DFT results

Q: What does r2SCAN+SOC give for the point defect Y_Zr in HfZrCu2Sn4 (space group P4mm, no. 99) (1/4 substitution) (remark: doubtful: it includes the strain energy of another functional's geometry)?
A: The substitution energy is -0.52 eV.

Q: What does r2SCAN give for Zr4Rh7Sn6 (space group Im-3m, no. 229) (remark: metallic, and in good metals electrons carry most of the heat)?
A: The bulk over shear modulus is 2.03, the longitudinal sound speed is 5.30 km/s, the transverse sound speed is 2.89 km/s, the mean sound speed is 3.22 km/s, the Debye temperature is 364 K and the minimum lattice thermal conductivity is 0.89 W/(m K).

Task: estimate the r2SCAN+rVV10 result for NiPt3Te8 (space group C2/m).
Answer: field gradient Vzz (Ni) 1.01 ×10²¹ V/m², field gradient's asymmetry (Ni) 0.01, quadrupole coupling size (Ni) 3.96 MHz and highest NQR line (Ni) 1.98 MHz

Q: What does r2SCAN+U give for TlNb3VCl11 (space group Pnma, no. 62)?
A: The electron mass within layers is 43 m_e, the electron density of states mass is 9.3 m_e, the effective density of conduction states at 300 K is 7.1e+20 per cm³, the distance to the next conduction band of its spin is 0.00 eV, the hole mass is 31 m_e and the hole mass within layers is 26 m_e.

Task: estimate the r2SCAN result for YTi2Ni9 (space group P4/mmm, no. 123).
Answer: permittivity at 633 nm (ε1) 1.5 and permittivity at 633 nm (ε2) 43

Task: estimate the r2SCAN with HSE06 band edges result for the point defect Na_i in Rb2Na3ReO6 (space group C2/m, no. 12) (remark: further charges may be stable).
Answer: unpaired electrons (charge +1) 0.00 and unpaired electrons (charge 0) 1

Q: What does r2SCAN+U+rVV10 give for KCo2Cl6 (space group C2/c, no. 15)?
A: The volume is 28.2 Å³/atom.

Q: What does r2SCAN give for Y2ScPt2 (space group P4/mbm, no. 127)?
A: The reflectance (450 nm) is 43 %, the reflectance (550 nm) is 55 %, the reflectance (633 nm) is 58 % and the reflectance (650 nm) is 58 %.

Q: What does r2SCAN give for CoNiZn2 (space group Cmmm, no. 65)?
A: The unscreened plasma energy of free electrons is 5.07 eV, the least unscreened plasma energy over polarisations is 4.38 eV, the lowest plasmon is 14.49 eV, the plasmonic quality −ε1/ε2 at 633 nm is 0.28, the sunlight absorbed by an opaque piece is 40 % and the daylight through a 10 nm film is 25 %.

Task: estimate the r2SCAN+rVV10 result for DyBi2O4Br (space group P4/mmm, no. 123) (remark: 4f moments left out).
Answer: magnetic moment 0.00 μB/atom

Task: estimate the LDA result for YAg (space group P63/mmc, no. 194).
Answer: lowest optical phonon at the zone centre (negative if imaginary) 100.4 cm⁻¹

Task: estimate the r2SCAN+U result for Sr3Mn2O6 (space group R-3c, no. 167).
Answer: rms displacement at 298 K (Sr, c) 0.073 Å, rms displacement at 298 K (Sr, perpendicular to c) 0.072 Å, rms displacement at 298 K (Mn, c) 0.060 Å, rms displacement at 298 K (Mn, perpendicular to c) 0.070 Å, rms displacement at 298 K (O, c) 0.076 Å and rms displacement at 298 K (O, perpendicular to c) 0.081 Å

Task: estimate the r2SCAN result for Ag2Sc2TiS6 (space group P-31m, no. 162).
Answer: bulk modulus 68 GPa

Task: estimate the HSE06+D3 result for Ag2BeSnS4 (space group I-4, no. 82) (anion: S).
Answer: energy of hydrolysis to H2S -0.95 eV per H₂O

Q: What does r2SCAN+SOC give for p-type transport in Ba3YScS6 (space group R-3c, no. 167)?
A: The Seebeck coefficient at 300 K (doping 1e+18 per cm³) is 664 μV/K, the Seebeck coefficient at 300 K (doping 1e+19 per cm³) is 467 μV/K, the Seebeck coefficient at 300 K (doping 1e+20 per cm³) is 280 μV/K and the Seebeck coefficient at 300 K (doping 1e+21 per cm³) is 128 μV/K.

Task: estimate the HSE06 result for BaCa4Te3Se2 (space group Cm, no. 8) ((010) biaxial strain, ε = +2.4%).
Answer: calculated band gap 2.29 eV

Task: estimate the r2SCAN result for PdSnGe (space group F-43m, no. 216).
Answer: mean Bader basin volume (Pd) 19.9 Å³, mean Bader basin volume (Sn) 21.5 Å³ and mean Bader basin volume (Ge) 20.0 Å³

Task: estimate the r2SCAN result for the Li_Al–Ca_Al center in w-aluminium nitride (remark: the host may rearrange around Ca_Al–Li_Al(+1)).
Answer: transition level above valence band (+1/0) 0.17 eV

Q: What does r2SCAN+U give for NiMn2Ti3(PO4)6 (space group R3, no. 146)?
A: The rms displacement at 298 K (Ni, c) is 0.068 Å, the rms displacement at 298 K (Ni, perpendicular to c) is 0.075 Å, the rms displacement at 298 K (Mn, c) is 0.069 Å, the rms displacement at 298 K (Mn, perpendicular to c) is 0.111 Å, the rms displacement at 298 K (Ti, c) is 0.061 Å and the rms displacement at 298 K (Ti, perpendicular to c) is 0.068 Å.

Task: estimate the r2SCAN result for the (116) surface of Hg2In4Sn3 (space group I4/mmm).
Answer: surface energy 0.32 J/m2

Task: estimate the r2SCAN+rVV10 result for dipotassium hexabromoosmate (K2OsBr6) (space group C2/m, no. 12).
Answer: volume 29.6 Å³/atom
In the lab, K2OsBr6 (Fm-3m) shows a volume of 30.35 Å³/atom (diffraction).

Q: What does r2SCAN give for La4Ni3C5 (space group C2/m)?
A: The plasma frequency is 2.04 eV, the rms Fermi velocity is 2.36 ×10⁵ m/s, the resistivity times mean free path is 29.8 ×10⁻¹⁶ Ω m², the lowest plasma frequency is 1.35 eV, the highest plasma frequency is 2.53 eV and the resistivity times mean free path along best axis is 20.2 ×10⁻¹⁶ Ω m².

Task: estimate the r2SCAN result for titanium orthosilicate (TiSiO4) (space group P2/c, no. 13).
Answer: shear modulus (Hill average) 140.5 GPa, Young's modulus (Hill average) 360.1 GPa, Poisson's ratio (Hill average) 0.281, longitudinal speed of sound in a polycrystal 10.32 km/s and transverse speed of sound in a polycrystal 5.690 km/s

Task: estimate the MACE-MPA-0 (machine-learned potential) result for MoNiGe (space group Pnma, no. 62).
Answer: lowest optical phonon at the zone centre (negative if imaginary) 81.71 cm⁻¹

Q: What does PBEsol+DMFT give for NbMoMgC (space group P-3m1) (on the lattice of NbMoInC)?
A: The largest lasting moment of a d shell in the paramagnet is 0.132 μB, the largest instantaneous moment of a d shell is 1.760 μB and the mass enhancement of the quasiparticles is 1.118.

Q: What does r2SCAN give for the (10-10) surface of Pd2Au3CuSn6 (space group P-3m1) (3.6 Å film)?
A: The calculated band gap is 0.00 eV.

Q: What does r2SCAN+rVV10 give for melt-quenched amorphous In0.68Al0.2Si0.06Sn0.06O1.56 (remark: a learned potential made the glass; this method failed its lab check; its conductivities tend to be low)?
A: The Allen-Feldman thermal conductivity at 300 K is 0.751 W/(m K) and the thermal diffusivity at 300 K is 0.308 mm²/s.

Q: What does r2SCAN with HSE06 band edges give for the point defect V_Be in MgBeSn2P4 (space group I-4, no. 82)?
A: The unpaired electrons (charge +2) is 0.00, the unpaired electrons (charge +1) is 1, the unpaired electrons (charge 0) is 0.00 and the unpaired electrons (charge -2) is 0.00.

Task: estimate the AMSET without the carriers' screening of phonons (r2SCAN's bands fitted to HSE06's, with spin-orbit coupling) result for wurtzite-stannite Cu2CdSiS4.
Answer: mobility of holes at 600 K by AMSET 7 cm²/(V s), peak power factor with holes at 600 K by AMSET 10.5 μW/(cm K²), Seebeck coefficient with 10¹⁹ holes per cm³ at 600 K by AMSET 458 μV/K, peak figure of merit with holes at 600 K for an assumed lattice 0.40, mobility of holes at 600 K by AMSET along the second-best axis 5 cm²/(V s) and rate at which polar phonons scatter holes in the pure crystal at 600 K 179.3 per ps

Task: estimate the LDA result for CaIn3 (space group Pm-3m, no. 221).
Answer: lowest optical phonon at the zone centre (negative if imaginary) 78.44 cm⁻¹

Q: What does r2SCAN give for LaNi6Sn6 (space group Immm, no. 71)?
A: The states at the Fermi level per eV per atom of its element (La 5d) is 0.59, the states at the Fermi level per eV per atom of its element (La 4f) is 0.047, the states at the Fermi level per eV per atom of its element (Ni 3d) is 0.60, the states at the Fermi level per eV per atom of its element (Sn 5s) is 0.043 and the states at the Fermi level per eV per atom of its element (Sn 5p) is 0.24.

Task: estimate the r2SCAN+SOC result for SrAg2GeS4 (space group I222) (remark: The undoped crystal's own electrons and holes change the coefficient by 10 μV/K or more up to 10¹⁸ per cm³ at 900 K, and the second set's often at heavier doping and lower temperature too. Those values hang on the gap, and on giving electrons and holes the same relaxation time. r2SCAN usually makes a gap too narrow. HSE06 gives these bands a gap of 1.41 eV).
Answer: undoped conductivity over relaxation time (a, 600 K) 0.0010 ×10¹⁸ per Ω m s, undoped conductivity over relaxation time (a, 900 K) 0.029 ×10¹⁸ per Ω m s, undoped conductivity over relaxation time (b, 600 K) 0.00078 ×10¹⁸ per Ω m s, undoped conductivity over relaxation time (b, 900 K) 0.022 ×10¹⁸ per Ω m s, undoped conductivity over relaxation time (c, 600 K) 0.00045 ×10¹⁸ per Ω m s and undoped conductivity over relaxation time (c, 900 K) 0.013 ×10¹⁸ per Ω m s